First-principles data

PET-MAD-S 1.6 (machine-learned potential) run on CuIr3 (No. 221) finished: B0 = 266 GPa
MACE-MPA-0 (machine-learned potential) run on Ru4Ti3Al (No. 229) finished: heat of formation = -0.8 eV per atom
PBE run on HfZr2CN2 (No. 164) (remark: doubtful: it includes the strain energy of another functional's geometry) finished: heat of formation = -1.7 eV per atom
PBE run on Cs2PbMgF6 (No. 225) finished: heat of formation = -2.9 eV per atom
PBE run on AgInSe2 (No. 166), lattice parameters set to NaInSe2 values finished: theoretical band gap Eg = 0.0 eV; vs experiment: unstrained AgInSe2 (chalcopyrite, I-42d): band gap 1.24 eV (direct)
PBE run on Li4Mo3O8 (No. 160) finished: volumetric mass density = 5.04 g/cm³, ΔE vs. competing phases = 26 meV per atom, E_coh = 5.39 eV per atom
PET-OMat, anharmonic (SCPH), at 300 K (on a structure that the potential relaxed and DFT didn't) run on TlAcF6 (No. 148), temperature: 300 finished: SCPH atomic volume at room temperature using a machine learning interatomic potential = 14.53 Å³/atom
r2SCAN run on CsMnCrSe2 (No. 131) finished: site magnetic moment (max.) = 4.03 μB, saturation magnetic polarisation Js = 0.00 T, ferromagnetic stabilization energy relative to the lowest competing magnetic order = -543 meV per magnetic atom
r2SCAN run on NaYMn2O6 (No. 155) finished: largest altermagnetic band splitting = 0.18 eV, average AM spin splitting = 0.036 eV, altermagnetic (AM) stabilisation energy ΔE = min(E_non-AM) − min(EAM) = 4.7 meV per magnetic atom
WC run on Al2GaN3 (No. 71) finished: effective mass of electrons = 0.38 mₑ
r2SCAN+rVV10 run on K3BaSbTe (Pmma) finished: volume per atom = 37 Å³/atom
r2SCAN run on Li3SbO4 (Cmmm) finished: volumetric mass density = 4.57 g/cm³, ΔE vs. competing phases = 58 meV per atom, E_coh = 4.29 eV per atom
PBE run on Hf3Ir2Pt13Sn2 (P4/mmm) finished: volume per atom = 16 Å³/atom
optB88-vdW run on 1T-PtSe2 (No. 164), two-dimensional (2D) nanosheet, number of layers: 2 finished: energy of cleavage = 0.4 J m-2
PBEsol run on NaLiAu2Ge2 (Imm2), neutral Na vacancy, 24-atom cell, from the pure elements finished: formation energy E_f = 1.7 eV
r2SCAN run on Ca4In2Mn2O11 (No. 123) (remark: not the ground state) finished: net spin moment = 0.3 μ_B/atom
PET-OMAD-S (machine-learned potential) run on MgIn2GeN4 (No. 82) finished: heat of formation = -0.3 eV per atom
r2SCAN run on EuPdPt (No. 74) finished: net spin moment = 2.3 μ_B/atom
PBE run on ordered Hf0.5Ti0.5N (No. 59) finished: a-axis lattice constant = 3.130 Å, cell parameter along the b axis = 4.420 Å, unit-cell parameter c = 6.235 Å, volumetric mass density = 9.794 g/cm³, mean nearest-neighbour distance = 2.171 Å, min. internuclear distance = 2.138 Å
PBEsol run on wurtzite HgSe finished: minimum optical phonon frequency ω_min at the Γ point (imaginary modes negative) = 20.23 cm-1
r2SCAN run on BP doped to 10^18.54 cm⁻³ with silicon, grown at 1100 °C in 10^−1 bar of hydrogen with the anion chemical potential a fraction 1 of the way from the anion-poor to the anion-rich limit, and subsequently annealed at 700 °C (remark: an upper limit) finished: log10 of the free hole concentration p in cm⁻³ = 0.0000
HSE03 run on ordered SnS0.5Te0.5 (No. 123) (remark: doubtful: the step to a band edge, which was taken from another method's bands, may not hold here) finished: theoretical band gap Eg = 0.0 eV
r2SCAN+rVV10 run on AlPO4 (No. 147) finished: volumetric mass density = 1.38 g/cm³, ΔE vs. competing phases = 66 meV per atom, E_coh = 5.94 eV per atom; vs experiment: AlPO4 (berlinite (trigonal), P3121): density 2.62 g/cm³ (from lattice parameters)
PET-OMat-S (machine-learned potential) run on ZB InP finished: volume per atom = 26 Å³/atom; vs experiment: volume 25.41 Å³/atom (diffraction)